{"compound": "orthorhombic Ga(SH)S", "space_group": "Pna21", "method": "r2SCAN meta-GGA", "electron effective mass [m₀]": 0.63}
{"compound": "rhombohedral ZnInPS", "space_group": "R3m", "system": "In vacancy (V_In), in the growth environment that most promotes this defect", "method": "r2SCAN with HSE06 band edges", "remark": "further charges may be stable", "formation energy at the VBM for charge state +1 [eV]": 1.35, "formation energy at the VBM for charge state 0 [eV]": 2.40, "formation energy at the VBM for charge state -1 [eV]": 3.06, "formation energy at the VBM for charge state -2 [eV]": 4.80, "formation energy at the VBM for charge state -3 [eV]": 6.22}
{"compound": "monoclinic BaAuSbTe3", "space_group": "P21/m", "method": "r2SCAN+rVV10", "DOS effective mass md* of the conduction band [m₀]": 0.52, "effective DOS Nc (T = 300 K) [cm^-3]": 9.4e+18, "energy difference between the first and second conduction bands [eV]": 0.31, "hole effective mass mh* [m₀]": 0.80, "m*_DOS,h [m₀]": 2.5, "valence band effective density of states Nv at room temperature [cm^-3]": 9.7e+19}
{"compound": "tetragonal LaGeTaO6", "space_group": "P42nm", "method": "SevenNet-0 (machine-learned potential)", "isotropic shear modulus μ (Hill approximation) [GPa]": 51.59, "E_Hill [GPa]": 139.7, "c11 [GPa]": 214.3, "c12 [GPa]": 134.8, "c13 [GPa]": 103.7, "c33 [GPa]": 340.5}
{"compound": "trigonal BiSnSbO6", "space_group": "P312", "system": "Ni atom occupying a Sn lattice site (Ni_Sn)", "method": "r2SCAN with HSE06 band edges", "remark": "further charges may be stable", "N_unpaired (q = 0)": 0.00, "N_unpaired (q = -1)": 1, "N_unpaired (q = -2)": 2}
{"compound": "wurtzite AlN", "system": "Cr atom occupying an Al lattice site (Cr_Al)", "method": "HSE06 hybrid DFT", "no-phonon line energy for electron trapping by the defect in charge state +1 [eV]": 3.10, "reorganisation energy λ for electron capture by a centre of charge +1 [eV]": 0.91, "mean phonon energy ħω for electron capture at q = +1 [meV]": 94, "lower-bound estimate of the Huang–Rhys parameter S for electron trapping in charge state +1": 9.7, "classical barrier for nonradiative electron capture in the +1 charge state [eV]": 1.30, "luminescence peak if a centre of charge +1 captures an electron radiatively [eV]": 2.18}
{"compound": "Cu2ZnSnS4", "space_group": "C2", "method": "DFT (PBEsol)", "mean atomic volume [Å³/atom]": 19.4, "experiment": "Cu2ZnSnS4 (I-4): volume 20.02 Å³/atom (293 K, diffraction)"}
{"compound": "tetragonal Cr2Pt9Ga", "space_group": "P4/mmm", "method": "r2SCAN meta-GGA", "density of states at the Fermi level with spin-orbit coupling [per eV per atom]": 1.02}